{"compound": "Li3Cu2Br6", "space_group": "R-3m", "method": "r2SCAN+rVV10", "magnetization [T]": 0.050, "spin polarization at the Fermi level [%]": -100}
{"compound": "Ag2CuPdBr6", "space_group": "P1", "method": "r2SCAN+rVV10", "energy above hull (E_hull) [meV/atom]": 47, "cohesion energy [eV atom⁻¹]": 2.75, "calculated density [g cm⁻³]": 5.58}
{"compound": "amorphous Zn40In34Sn26 oxide", "method": "r2SCAN+rVV10", "remark": "a learned potential made the glass", "average Born effective charge of In [e]": 3.29, "average Born effective charge of O [e]": -2.10, "average Born effective charge of Sn [e]": 3.95, "average Born effective charge of Zn [e]": 2.17}
{"compound": "cassiterite (SnO2)", "system": "temperature: 300", "lab value": "thermal conductivity 30.3 W/(m K) (ceramic, 311 K, 98% SnO2, bulk density 6.62 g/cm3)", "method": "Boltzmann equation in the hybrid HSE06", "average lattice thermal conductivity at 300 K from the Boltzmann transport equation (HSE06) [W/(m K)]": 46.89, "lowest directional lattice thermal conductivity at 300 K from the Boltzmann transport equation with HSE06 [W/(m K)]": 39.73, "ratio of largest to smallest principal lattice thermal conductivity at 300 K from the phonon Boltzmann equation at the HSE06 level": 1.54, "mean relative phonon linewidth at 300 K (BTE, HSE06) [%]": 0.69, "coherence (tunnelling) conductivity normalised to total κ_L at 300 K (HSE06 + BTE) [%]": 0.36}
{"compound": "Ti2V", "space_group": "P2_1/m", "method": "r2SCAN meta-GGA", "ω_p [eV]": 2.88, "square root of the mean-square Fermi velocity [×10⁵ m/s]": 2.15, "product of electrical resistivity ρ and carrier mean free path λ [×10⁻¹⁶ Ω m²]": 13.9, "lowest Drude plasma frequency [eV]": 2.55, "maximum plasma energy ħω_p [eV]": 3.27, "figure of merit ρλ along the optimal transport axis [×10⁻¹⁶ Ω m²]": 10.9}
{"compound": "Y3ScGeBiSe2", "space_group": "Pm", "method": "r2SCAN meta-GGA", "ΔH_f [eV atom⁻¹]": -1.53}
{"compound": "Ba2Zn2In", "space_group": "C2/m", "method": "r2SCAN meta-GGA", "Re ε_r at 633 nm wavelength": 0.19, "imaginary dielectric function ε_2(633 nm)": 16}
{"compound": "Pt(100)/SrS(100) interface", "method": "r2SCAN+rVV10", "remark": "this method failed a lab check: work of separation", "ideal work of separation (W_sep) [J m-2]": 1.73}
{"compound": "YIn2GaN4", "space_group": "Pmm2", "method": "PET-OMAD-S (machine-learned potential)", "lowest q = 0 optical phonon frequency ν_opt (minus sign if imaginary) [cm^-1]": 89.25}
{"compound": "BaSi6ON8", "space_group": "Imm2", "system": "Al on Si's site, site 4d at 0 0.34 0.46", "method": "r2SCAN with HSE06 band edges", "remark": "further charges may be stable", "unpaired-spin count for q = 0": 1, "unpaired-spin count for q = -1": 0.00}
{"compound": "Ba2NiPtO6", "space_group": "P-3m1", "system": "electrons", "method": "r2SCAN+U + spin-orbit coupling", "remark": "The undoped crystal's own electrons and holes change the coefficient by 10 μV/K or more up to 10¹⁸ per cm³ at 900 K, and the second set's often at heavier doping and lower temperature too. Those values hang on the gap, and on giving electrons and holes the same relaxation time. HSE06 gives these bands a gap of 2.47 eV", "S (900 K, doping 1e+18 cm⁻³) [uV/K]": -677, "S (900 K, doping 1e+19 cm⁻³) [uV/K]": -592, "S (900 K, doping 1e+20 cm⁻³) [uV/K]": -396, "S (900 K, doping 1e+21 cm⁻³) [uV/K]": -200}
{"compound": "MgZn2MnO4", "space_group": "I-42m", "method": "r2SCAN+U", "mean Bader basin volume V_Bader of Mg [Å3]": 5.0, "mean Bader basin volume V_Bader of Zn [Å3]": 10.8, "mean Bader basin volume V_Bader of Mn [Å3]": 11.9, "mean Bader basin volume V_Bader of O [Å3]": 14.8}
{"compound": "RaV2F6", "space_group": "P-31m", "method": "r2SCAN+U", "energy above hull (E_hull) [meV/atom]": 29, "calculated density [g cm⁻³]": 4.82, "DFT+SOC formation energy [eV atom⁻¹]": -3.345}
{"compound": "Y2GeCl2", "space_group": "R-3m", "system": "2D sheet, 3 layers", "method": "HSE06+D3", "cleavage energy [J m-2]": 0.17}
{"compound": "CsRb2Cu3As2", "space_group": "R-3m", "method": "r2SCAN+rVV10", "minimum Cu–As interatomic distance [Å]": 2.33, "minimum Rb–As interatomic distance [Å]": 3.47, "minimum Cs–Rb interatomic distance [Å]": 3.82}
{"compound": "AsSe2", "space_group": "C2", "method": "r2SCAN meta-GGA", "remark": "signs depend on the cell's orientation", "second-order non-linear optical coefficient d22 [pm/V]": -227, "second-order non-linear optical coefficient d16 [pm/V]": 42.8, "second-order non-linear optical coefficient d14 [pm/V]": -9.17, "second-order non-linear optical coefficient d23 [pm/V]": -5.12}
{"compound": "CaScAl", "space_group": "P6_3/mmc", "method": "r2SCAN meta-GGA", "maximum ρλ over the transport axes [×10⁻¹⁶ Ω m²]": 69.3}
{"compound": "Zr3Ni2CuAl3", "space_group": "P-62m", "method": "r2SCAN meta-GGA", "minimum Cu–Al interatomic distance [Å]": 2.47, "minimum Ni–Al interatomic distance [Å]": 2.61, "minimum Zr–Ni interatomic distance [Å]": 2.73}
{"compound": "Y2NiAl7", "space_group": "I41md", "method": "r2SCAN meta-GGA", "maximum ρλ over the transport axes [×10⁻¹⁶ Ω m²]": 36.0}
{"compound": "TiSn2PtS8", "space_group": "Cm", "method": "rev-vdW-DF2", "cell volume per atom [A^3/atom]": 20.9}
{"compound": "cubic GaN(110)/TiO2(101) (I4_1/amd) interface", "method": "r2SCAN+rVV10", "ideal work of separation (W_sep) [J m-2]": 0.800, "shortest nearest-neighbour distance across the interface [Å]": 1.91, "interfacial dipole energy [eV]": -0.142}
{"compound": "Ni4PtCu", "space_group": "Amm2", "method": "r2SCAN meta-GGA", "calculated density [g cm⁻³]": 11.81, "energy relative to competing phases [meV/atom]": 47, "cohesion energy [eV atom⁻¹]": 4.73, "DOS at E_F [per eV per atom]": 0.99}
{"compound": "YbZn3O4", "space_group": "Cmmm", "method": "r2SCAN meta-GGA", "minimum Zn–O interatomic distance [Å]": 2.10, "minimum Yb–O interatomic distance [Å]": 2.29}
{"compound": "C10H2I2O2S2", "space_group": "P21/c", "system": "at 1.5 GPa", "method": "HSE06+D3(BJ)", "calculated smallest valence-to-conduction band gap at the same k-point [eV]": 1.406, "directionally averaged hole effective mass (harmonic mean) [m_e]": 1.040}
{"compound": "W5Si3(100)/cubic C(100) interface, fit 2", "method": "r2SCAN+rVV10", "shortest nearest-neighbour distance across the interface [Å]": 2.03, "interfacial dipole energy [eV]": -0.956}
{"compound": "MoSi2(001)/Tb2O2Te(103) interface", "method": "r2SCAN+rVV10", "shortest nearest-neighbour distance across the interface [Å]": 1.73, "interfacial dipole energy [eV]": 1.28}
{"compound": "Sc2Ti4Si3N3", "space_group": "C2/c", "method": "r2SCAN meta-GGA", "cell volume per atom [A^3/atom]": 13.1}
{"compound": "Al8SbAs7", "space_group": "F-43m", "method": "r2SCAN meta-GGA", "second-order elastic constant C11 [GPa]": 112, "second-order elastic constant C12 [GPa]": 52.9, "second-order elastic constant C44 [GPa]": 55.3}
{"compound": "mullite-type PbAlO(BO3)", "lab value": "volume 11.33 Å³/atom (diffraction)", "method": "r2SCAN0", "cell volume per atom [A^3/atom]": 11.4}
{"compound": "Co2PdPtNi8", "space_group": "C2/m", "method": "PBEsol+DMFT", "largest screened d-shell local moment in the paramagnetic phase [Bohr magnetons]": 1.526, "largest instantaneous d-shell magnetic moment [Bohr magnetons]": 1.852, "quasiparticle mass renormalization": 2.999}
{"compound": "NaVSe2F2", "space_group": "P2_1", "method": "r2SCAN meta-GGA", "ω_p [eV]": 2.23, "square root of the mean-square Fermi velocity [×10⁵ m/s]": 3.12, "product of electrical resistivity ρ and carrier mean free path λ [×10⁻¹⁶ Ω m²]": 47.8, "lowest Drude plasma frequency [eV]": 0.05, "maximum plasma energy ħω_p [eV]": 3.85, "figure of merit ρλ along the optimal transport axis [×10⁻¹⁶ Ω m²]": 16.0}
{"compound": "LiSrSb", "space_group": "P4/nmm", "lab value": "LiSrSb (Pnma): volume 27.29 Å³/atom (diffraction)", "method": "PET-MAD-S 1.6 (machine-learned potential)", "cell volume per atom [A^3/atom]": 27.7}